LiSeO<sub>3</sub>F [C2/m, monoclinic], same cell size and shape as LiSO<sub>3</sub>F by PBEsol => theoretical min. direct gap 3.740 eV
B<sub>2</sub>PSb [R3m, rhombohedral], uniaxial strain ε = -1% along [11-20] by optB88-vdW => theoretical min. direct gap 0.920 eV
(311)-oriented alpha-CaF<sub>2</sub> surface, t<sub>film</sub> = 6.5 Å by LDA => theoretical min. direct gap 6.138 eV [experiment: bulk CaF2 (Fm-3m): smallest direct gap 12.1 eV (far-UV reflectance)]
WSTe [R3m, rhombohedral], two-dimensional crystal, 4L by HISS => theoretical min. direct gap 2.102 eV, harmonic mean of the directional hole effective masses 0.554 m_0
CdB<sub>2</sub>TiO<sub>6</sub> [R-3, rhombohedral] by r2SCAN => theoretical min. direct gap 3.280 eV
pyrite-type SnO2 [Pa-3] by HSE06 => theoretical min. direct gap 2.758 eV, harmonic mean of the directional hole effective masses 1.817 m_0 [experiment: SnO2 (rutile, P42/mnm): band gap 3.8 eV (powder, UV-vis-NIR diffuse reflectance)]
BaZnO<sub>2</sub> [P3<sub>1</sub>21, trigonal], -0.8% biaxial strain parallel to (10-10) by DSH => theoretical min. direct gap 5.201 eV
Y<sub>2</sub>ScInN<sub>4</sub> [Cmmm, orthorhombic] by r2SCAN => theoretical min. direct gap 1.280 eV
ZrSnPtS6 [P3m1] by LDA => theoretical min. direct gap 1.144 eV
BiAs2SbSe2Te4 [Pm] by B3LYP => theoretical min. direct gap 0.920 eV
InSbO<sub>3</sub> [R3m, rhombohedral] by M06-HF => theoretical min. direct gap 11.15 eV
ZrHf2SSe5 [P3m1], at 1 GPa by rVV10 => theoretical min. direct gap 0.846 eV
CsTlO2 [R-3m], -1.5% biaxial strain in the (0001) plane by r2SCAN+D3(BJ)-ATM => theoretical min. direct gap 1.704 eV
chalcopyrite ZnSnP<sub>2</sub> [I-42d, tetragonal] by PBEsol => theoretical min. direct gap 0.811 eV [experiment: band gap 1.66 eV (chalcopyrite, at Γ)]
Ga<sub>5</sub>P<sub>4</sub>As [I-4m2, tetragonal] by r2SCAN => theoretical min. direct gap 1.744 eV [experiment: GaP0.8As0.2 (alloy, F-43m): smallest direct gap 2.44 eV (polycrystal, 1e+17 carriers per cm³, 300 K, electroreflectance)]
LaYCN<sub>2</sub>O<sub>2</sub> [P3m1, trigonal] by HSE06 => theoretical min. direct gap 5.172 eV
delafossite CuInO<sub>2</sub>, uniaxial strain ε = +0.75% along [11-20] by TASK => theoretical min. direct gap 1.576 eV
Rb2HgO2 [I4/mmm] by PBEsol => theoretical min. direct gap 2.120 eV
RbNaSe [P4/nmm] by HSE06 => theoretical min. direct gap 2.945 eV
Ga<sub>4</sub>AlP<sub>4</sub>As [Imm2, orthorhombic] by HSE06 => theoretical min. direct gap 2.152 eV
Zr<sub>3</sub>N<sub>4</sub> [R-3m, rhombohedral] by HSE06 => theoretical min. direct gap 2.105 eV [experiment: Zr3N4 (cubic (c-Zr3N4), I-43d): band gap 1.6 eV]
Pb<sub>2</sub>GeO<sub>4</sub> [Pnma, orthorhombic] by SCAN+rVV10 => theoretical min. direct gap 3.168 eV
zincblende MgSe, +3% biaxial strain parallel to (001) by RS-DDH => theoretical min. direct gap 3.975 eV [experiment: unstrained MgSe (zincblende, F-43m): band gap 4.0 eV]
(010)-oriented Cu<sub>2</sub>HgSiSeTe<sub>3</sub> surface [Cm, monoclinic], t<sub>film</sub> = 4.3 Å by PBEsol (remark: doubtful: the cells may differ in a second way, such as a distortion that only some of them made, so their differences needn't come from the stated change) => theoretical min. direct gap 1.182 eV
In3Al2As5 [R3m], +4.5% uniaxial strain along [0001] by HSE06 => theoretical min. direct gap 0.593 eV, ΔE vs. the undeformed cell 18.01 meV/atom, uniaxial tensile stress (negative in compression) 4.881 GPa
chalcopyrite AgGaS<sub>2</sub> [I-42d, tetragonal], uniaxial strain ε = -1.5% along [001] by DD-r2SCANH => theoretical min. direct gap 2.661 eV [experiment: unstrained AgGaS2 (I-42d): band gap 2.73 eV]
HgZn<sub>4</sub>SeTe<sub>4</sub> [Cm, monoclinic], (001) plane strained biaxially by +1.5%, remaining dimensions unchanged by HSE06 => theoretical min. direct gap 1.250 eV, ΔE vs. the undeformed cell 4.200 meV/atom, mean biaxial stress (tension positive) 1.501 GPa
MnBGe [P2<sub>1</sub>/m, monoclinic] by HISS (remark: doubtful) => theoretical min. direct gap 1.029 eV
NbRuSb half-Heusler, (001) plane strained biaxially by -3.6%, remaining dimensions unchanged by HSE06 => theoretical min. direct gap 2.172 eV
Ag<sub>2</sub>CdSnSe<sub>3</sub>Te [Cm, monoclinic] by HSE06 => theoretical min. direct gap 0.668 eV, harmonic mean of the directional hole effective masses 0.224 m_0
MgCdZn3Te5 [Imm2], (100) surface, 4.4 Å film by HSE06 => theoretical min. direct gap 2.978 eV
Y<sub>2</sub>C<sub>3</sub>N<sub>6</sub> [C2/m, monoclinic], +1.2% biaxial strain parallel to (001) by HSE06 => theoretical min. direct gap 3.823 eV, ΔE vs. the undeformed cell 1.889 meV/atom, mean biaxial stress (tension positive) 1.939 GPa